{"formula": "Mg2GeO4 (spinel, Fd-3m, 56 atoms per cell)", "source": "experimental", "volume of the unit cell [Å³]": 562.5}
{"formula": "FeSe (P4/nmm, Z = 2, X-ray diffraction)", "source": "experimental", "volume of the unit cell [Å³]": 78.68}
{"formula": "NaSbF6 (Fm-3m, Z = 4, powder X-ray diffraction)", "source": "experimental", "volume of the unit cell [Å³]": 548.1}
{"formula": "Ba2La2Mn4O11 (Cmmm, Z = 2, neutron powder diffraction)", "source": "experimental", "volume of the unit cell [Å³]": 489.1}
{"formula": "Ba2BiSbO6 (Fm-3m, Z = 4, diffraction)", "source": "experimental", "volume of the unit cell [Å³]": 631.5}